MoSi2(110)/monolayer PtS2 junction | r²SCAN+rVV10 | ideal work of separation (unrelaxed) 1.25 J/m2 | equilibrium interlayer distance d_eq 2.40 Å | contact work function 4.17 eV | sheet-induced vacuum level shift 1.07 eV
C8H14O6S2 in #2 | r²SCAN+D3(BJ)-ATM | heat of formation -0.5 eV/atom
cubic CsAu(110) on cubic Mg2Sn(111) | r²SCAN+rVV10 | ideal work of separation 0.662 J/m2 | shortest film–substrate distance 2.64 Å | interface dipole potential -1.14 eV
LaIrCN in #129 | r²SCAN | heat of formation -0.6 eV/atom
V2FePt2 in #12 | r²SCAN | V/N 14 A^3/atom
AuGaBrI3 in #1 | r²SCAN+D3(BJ) | V/N 37 A^3/atom
ZrTa2Se6 in #12 | r²SCAN+rVV10 | ⟨q_Bader⟩(Zr) 1.92 e | ⟨q_Bader⟩(Ta) 1.76 e | ⟨q_Bader⟩(Se) -0.91 e
HfNb3C2N2 in #47 | PBEsol | Debye temperature Θ_D from the average sound velocity 645.9 K
CO2 (carbon dioxide) in #205 | r²SCAN+rVV10 | incompressibility 13 GPa; vs experiment: bulk modulus 6.1 GPa (I)
Sc2SnO5 in #63 | r²SCAN | heat of formation -3.1 eV/atom
Cs2Au2PaTe4 in C2/m | r²SCAN+rVV10 | heat of formation -0.9 eV/atom
ScAuPd in #123 | PBEsol | elastic stiffness c33 229.4 GPa | elastic stiffness c44 57.03 GPa | isotropic Poisson ratio (VRH) 0.383
Na8Sb2S in C2/m | r²SCAN+rVV10 | ⟨q_Bader⟩(Na) 0.79 e | ⟨q_Bader⟩(Sb) -2.29 e | ⟨q_Bader⟩(S) -1.73 e
Sc3Ag2Al4 in #12 | r²SCAN | reflectance trough wavelength 440 nm | dip reflectance 38 %
rocksalt plutonium antimonide | r²SCAN+rVV10 | magnetic moment 0.0 μB per atom; vs experiment: saturation moment per atom 0.335 μB (magnetization along the easy [100] axis)
Mg2CdO3 in #164 | MPB, on r²SCAN with the gap of HSE06 | min. wavelength for anomalous dispersion (negative β_2) in a waveguide 721 nm
15R-ZnS in R3m, +4.5% biaxial strain in the (0001) plane | r²SCAN | calculated direct band gap 2.266 eV; vs experiment: unstrained ZnS (sphalerite, F-43m): band gap 3.6 eV (at Γ)
MgTiPd2Cu2Al2 in #115 | r²SCAN | ⟨q_Bader⟩(Mg) 1.61 e | ⟨q_Bader⟩(Ti) 1.46 e | ⟨q_Bader⟩(Pd) -1.94 e | ⟨q_Bader⟩(Cu) -0.87 e | ⟨q_Bader⟩(Al) 1.28 e
amorphous Se0.52Te0.27Si0.21 | r²SCAN+rVV10 (remark: a learned potential made the glass) | harmonic vibrational heat capacity per unit mass at 100 K 0.201 J/(g K) | harmonic vibrational heat capacity per unit mass at 150 K 0.238 J/(g K) | harmonic vibrational heat capacity per unit mass at 200 K 0.260 J/(g K) | harmonic vibrational heat capacity per unit mass at 250 K 0.273 J/(g K) | harmonic vibrational heat capacity per unit mass at 300 K 0.282 J/(g K) | harmonic vibrational heat capacity per unit mass at 400 K 0.292 J/(g K)
GeS2 (germanium(IV) sulfide) in #72 | r²SCAN+rVV10 | electron mass parallel to the b-axis 0.54 m_0 | electron effective mass along [100] 0.70 m_0 | electron m* (∥ c) 0.73 m_0
Sr2Ag3In6 in P-62m | r²SCAN | modulus of elasticity in shear 20.0 GPa | modulus of elasticity in tension 53.0 GPa | Poisson's coefficient ν 0.32 | calculated density 6.80 g/cm3 | modulus of hydrostatic compression 49.8 GPa | universal anisotropy index A^U 0.02
Hf2CuSb3 in #115 | r²SCAN | width of the hyperbolic region 0.00 eV | interband ε_2 averaged over 800–2500 nm 25
TiFeCo2 in #123 | r²SCAN | site magnetic moment (max.) 3.15 μB | μ_0M_s 1.34 T | absolute spin polarisation at the Fermi level 38 % | energy advantage of parallel spin alignment over the best alternative arrangement 32 meV per magnetic atom
SrCu(SeO3)2 in #15 | HSE06 | maximum absolute site-projected moment within Cu spheres 0.73 μB
CaYAuSi3 in Fmmm | r²SCAN | N(E_F) with SOC 0.37 per eV per atom
β-ferrous sulphate | r²SCAN+U | Curie-Weiss temperature θ_CW -16 K; vs experiment: FeSO4 (orthorhombic, Cmcm): Curie-Weiss temperature -30.5 K
Li3AlMo2O6(AsO4)2 in #2, hole carriers | r²SCAN + SOC | Seebeck coefficient (1e+18 cm⁻³ doping, 300 K) 721 μV/K | Seebeck coefficient (1e+19 cm⁻³ doping, 300 K) 523 μV/K | Seebeck coefficient (1e+20 cm⁻³ doping, 300 K) 326 μV/K | Seebeck coefficient (1e+21 cm⁻³ doping, 300 K) 140 μV/K
CaRh4Bi12 in #204 | r²SCAN+rVV10 | perceptual lightness L* 83 | a* -2 | yellowness (b*) 1 | colour coordinate C* (CIELAB) 2
CaCrAs2 in R-3m | r²SCAN | V/N 21 A^3/atom
ScCuAl in #189 | r²SCAN (remark: metallic, and in good metals electrons carry most of the heat) | K/G 2.09 | longitudinal speed of sound 6.14 km s⁻¹ | transverse elastic wave velocity v_t 3.32 km s⁻¹ | mean sound speed 3.70 km s⁻¹ | Debye temp. 433 K | κ_min 1.1 W/(m K)
BeZn3S4 in #215, [001] axis strained uniaxially by +1.6% | LDA | lowest zone-center optical phonon frequency (negative if imaginary) 96.25 1/cm | orientationally averaged electronic relative permittivity ε_r,∞ 5.989 | static refractive index n(0) averaged over directions 2.447 | Δn (n_e − n_o) 0.019
CsVMoF6 in #74 | r²SCAN+U | electron effective mass for density of states calculations 2.2 m_0 | effective conduction band density of states (300 K) 8e+19 cm⁻³ | energy separation to the next conduction band of the same spin 0.34 eV | energy separation to the opposite-spin conduction band minimum 0.10 eV | hole mass 6.3 m_0 | hole density-of-states effective mass 8.0 m_0